Simulation summary

Experimentally, CsCl (Pm-3m) has a band gap of 8.2 eV. DD-RSH-CAM with spin-orbit coupling gives B2 CsCl (after r2SCAN+rVV10 structural relaxation) a theoretical band gap of 8.6 eV.
HSE06 gives Cs4Ti3S14 in C2/c a theoretical band gap of 2.3 eV.
HSE06 predicts that RbCeSn2Br8 in P-1 has a theoretical band gap of 3.7 eV.
HSE12s predicts that a (010) slab of Hf2ZrCoCu2Al3 in Amm2, orthorhombic (t_film = 11.1 Å) has a theoretical band gap of 0.0 eV.
r²SCAN gives RbLu(NH2)4 in C2/c, monoclinic a theoretical band gap of 3.0 eV.
Experiment gives MoTe2 (P63/mmc) a band gap of 1.0 eV (single crystal, resistivity versus temperature). LDA gives 2H-MoTe2 in P63/mmc a theoretical band gap of 0.6 eV.
r²SCAN predicts that Sc3Ag2Sn in Cmmm has a theoretical band gap of 0.0 eV.
r²SCAN predicts that Na2Ag2Br3I in P4/mmm, tetragonal has a theoretical band gap of 1.2 eV.
Experiment gives Bi (R-3m) a smallest direct gap of 0.01 eV (semimetal, gap at L point, approximate). r²SCAN+D4 predicts that rhombohedral Bi in R-3m, rhombohedral has a theoretical band gap of 0.0 eV.
HSE06+D3 gives Hf2TiS6 in P-3m1, trigonal (+2% (0001) biaxial strain, out-of-plane dimension fixed) a theoretical band gap of 1.4 eV.
HSE06 predicts that SrLa2O4 in Pnma, orthorhombic has a theoretical band gap of 4.7 eV.
HSE06 gives Pu2BrCl5 in Pm, monoclinic a theoretical band gap of 3.3 eV.
HSE06 gives AgIn3As2S2 in P-4m2 a theoretical band gap of 0.7 eV.
In the lab, PbBiO2Cl (Cmcm) shows an optical gap of 2.45 eV (at an unstated temperature, by diffuse reflectance, on a powder). LAK predicts that a (110) slab of PbBiO2Cl in Cmcm, orthorhombic (t_film = 5.1 Å) has a theoretical band gap of 3.4 eV.
r²SCAN predicts that SrCuIn5 in I4/mmm, tetragonal has a theoretical band gap of 0.0 eV.
r²SCAN predicts that SrFe2O4 in P21/c has a theoretical band gap of 2.3 eV.